Compound & Space group & System & measured & Theory & Remark & Highest optical phonon frequency at Γ [cm^-1] \\
\hline
RbLiZnS₂ & I-4m2 & - & - & GGA-PBEsol & without LO-TO splitting & 426 \\
Si5C2Ge3 & R3m & at 6 GPa & - & r²SCAN & without LO-TO splitting & 765 \\
LiFeHf₂O₆ & R3 & lattice fixed to that of LiFeTi₂O₆ & - & HSE06 & without LO-TO splitting & 805 \\
scandium aluminate (ScAlO₃) & P2₁/m & - & - & GGA-PBEsol & without LO-TO splitting & 796 \\
PtCoCu2Al6 & P3m1 & - & - & MACE-MPA-0 (machine-learned potential) & without LO-TO splitting & 358 \\
V₂MoAu & P4/nmm & - & - & GGA-PBEsol & without LO-TO splitting & 296 \\
Na2KPdCl5F & Cm & - & - & GGA-PBEsol & without LO-TO splitting & 436 \\
Sr₂HfSe₄ & I4/mmm & lattice fixed to that of Ba₂HfSe₄ & - & GGA-PBEsol & without LO-TO splitting & 246 \\
GaAl3P3Sb & Cm & - & - & GFN1-xTB (tight binding) & without LO-TO splitting & 403 \\
SrMg₂F₆ & P-31m & - & - & PET-MAD-S 1.6+D3(BJ) (machine-learned potential) & without LO-TO splitting & 486 \\
V6Mo3MnCr2 & Cmmm & - & - & PET-OMat-S (machine-learned potential) & without LO-TO splitting & 315 \\
MnP-type nickel monosilicide & - & -2% [100] uniaxial strain & NiSi (Pnma): highest zone-centre phonon = 398 cm⁻¹ (film, Raman scattering at room temperature) & r²SCAN & without LO-TO splitting & 411 \\
CaZn5 & P6/mmm & - & - & r²SCAN & without LO-TO splitting & 235 \\
Ag₂CrF₅ & Immm & - & - & r²SCAN+U & without LO-TO splitting & 541 \\
CuCd₂GaSe₄ & I-42m & - & - & r²SCAN+rVV10 & without LO-TO splitting & 234 \\
ordered Sn₀.₅Ge₀.₅O₂ & P2₁2₁2 & - & - & r²SCAN & without LO-TO splitting & 775 \\
CdAuSb & P6₃mc & - & - & MACE-MPA-0 (machine-learned potential) & without LO-TO splitting & 107 \\
T-lanthanum cuprate & I4/mmm & - & La2CuO4 (Cmce): highest zone-centre phonon = 684 cm⁻¹ (10 K, infrared reflectance with Kramers-Kronig analysis) & r²SCAN & has imaginary modes; without LO-TO splitting & 691 \\
chromium antimonate (CrSbO₄) & Cmmm & - & - & r²SCAN+U & without LO-TO splitting & 781 \\
Ag₂Ni₅ & I4/mmm & - & - & GGA-PBEsol & without LO-TO splitting & 277 \\
hcp titanium & - & +1.2% isotropic strain within the (10-10) plane & - & AM05 & without LO-TO splitting & 177 \\
Cu5Al3 & Cmmm & - & - & GGA-PBEsol & without LO-TO splitting & 351 \\
ZrRuNiGa & F-43m & - & - & MACE-MPA-0 (machine-learned potential) & without LO-TO splitting & 197 \\
ordered Ge₀.₂₅Sn₀.₆₂₅Si₀.₁₂₅ & Cmm2 & -1.5% isotropic strain within the (001) plane & - & GFN1-xTB (tight binding) & doubtful: it relaxed to a cell whose proportions differ from the given one's by over 8%; without LO-TO splitting & 386 \\